Computed values

Compound  Symmetry  System  measured  Theory  Result
BiAu  P6<sub>3</sub>/mmc  -  -  PBEsol with the coupling to phonons  electronic specific heat coefficient γ 3.14 mJ/(mol K²)
CsCrI3  C2/c  -  CsCrI3 (β, Pbcn): ordered moment 3.16 μB (for Cr, 1.2 K, neutron diffraction)  r2SCAN+rVV10  highest magnetic moment on any atom 3.67 μB; spontaneous magnetization 0.00 T; min(E<sub>non</sub>-FM) − E<sub>FM</sub> -9 meV per magnetic atom
ZnTe  F-43m  -0.5% biaxial strain in the (001) plane  ZnTe (F-43m): hole mobility 0.01 m²/(V s) (300 K, p-type); unstrained ZnTe (F-43m): electron mobility 340 cm²/(V s) (298 K)  PBEsol on HSE06 bands + SOC  isotropically averaged electron mobility μ<sub>e</sub> at 300 K 1432 cm² V⁻¹ s⁻¹; electron mobility μ<sub>n</sub> (avg. in strained plane, T = 300 K) 1430 cm² V⁻¹ s⁻¹; electron mobility μ<sub>⊥</sub> (perpendicular to the strained plane, T = 300 K) 1436 cm² V⁻¹ s⁻¹; 300 K hole mobility μ<sub>p</sub>, avg. over crystal directions 176.5 cm² V⁻¹ s⁻¹; mean mobility of holes parallel to the strained plane at 300 K 181.8 cm² V⁻¹ s⁻¹; component of the hole mobility tensor normal to the strained plane at 300 K 165.8 cm² V⁻¹ s⁻¹
SnBa<sub>3</sub>S  Pnma  -  -  r2SCAN+rVV10  density 4.84 g cm⁻³; cohesive energy 4.00 eV atom⁻¹
Mo<sub>2</sub>LaB<sub>2</sub>  I4/mmm  -  -  PET-OMat-S (machine-learned potential)  elastic modulus C<sub>44</sub> 75.71 GPa; Voigt-Reuss-Hill Poisson ratio ν<sub>VRH</sub> 0.245; v<sub>L</sub> (polycrystal) 4.924 km s⁻¹; v<sub>t</sub> (polycrystal) 2.861 km s⁻¹; Debye temperature Θ<sub>D</sub> from the average sound velocity 375.1 K
AlLiRb<sub>2</sub>F<sub>6</sub>  R-3m  -  -  evGW0 from PBE  evGW0 direct band gap 12.75 eV
Co<sub>2</sub>Mg<sub>5</sub>O<sub>7</sub>  C2/m  double counting: following, kelvin: 600  -  PBEsol+DMFT at 600 K, paramagnetic  paramagnetic bandgap E<sub>g</sub> calculated with DMFT 4.3 eV; largest persistent on-site moment along one axis in the paramagnetic DMFT solution 2.9 μB; largest DMFT instantaneous local moment m<sub>inst</sub> along the spin quantisation axis 2.89 μB
Pb<sub>3</sub>BaSe<sub>4</sub>  Pm-3m  -  -  PET-OMAD-S (machine-learned potential)  bulk modulus K 46 GPa
Th2SeS5  Pm  sheet, 1 layer  -  r2SCAN+D3(BJ)  cleavage energy 0.28 J m⁻²
AlNb<sub>4</sub>TiC<sub>2</sub>  P-6m2  Cd<sub>Al</sub>, 1 in 4  -  SevenNet-l3i5 (machine-learned potential)  substitution energy E<sub>sub</sub> 1.07 eV
rock-salt SrTe  Fm-3m  -0.8% biaxial strain in the (001) plane  -  PET-OMat-S (machine-learned potential)  strain-induced change in total energy 1.316 meV/atom; avg. in-plane stress (+ = tension) -0.703 GPa
ordered Mg<sub>0.5</sub>Zn<sub>0.5</sub>O  R3m  -0.75% biaxial strain in the (0001) plane  -  rigid-ion Morse (force field)  lowest Γ-point phonon frequency excluding acoustic modes (imaginary reported as negative) 107.7 cm⁻¹
In<sub>3</sub>Au<sub>7</sub>Pt<sub>2</sub>  P4/mmm  -  -  r²SCAN  density 16.42 g cm⁻³; formation energy ΔE<sub>cp</sub> relative to the most competing phases 41 meV/atom; cohesive energy 3.75 eV atom⁻¹; density of states at the Fermi level 0.19 per eV per atom
beta-CrO<sub>2</sub>H  Pmn2<sub>1</sub>  -  CrO2H (bracewellite, Pnma): density 4.47 g/cm³ (single crystal)  r2SCAN+U  density 4.51 g cm⁻³
MgNaBO<sub>3</sub>  C2/c  -  -  r²SCAN  density 2.97 g cm⁻³; formation energy ΔE<sub>cp</sub> relative to the most competing phases -5 meV/atom; cohesive energy 5.54 eV atom⁻¹
La2PdSn4  Amm2  -  -  r²SCAN  room-temperature resistivity 48.7 μΩ-cm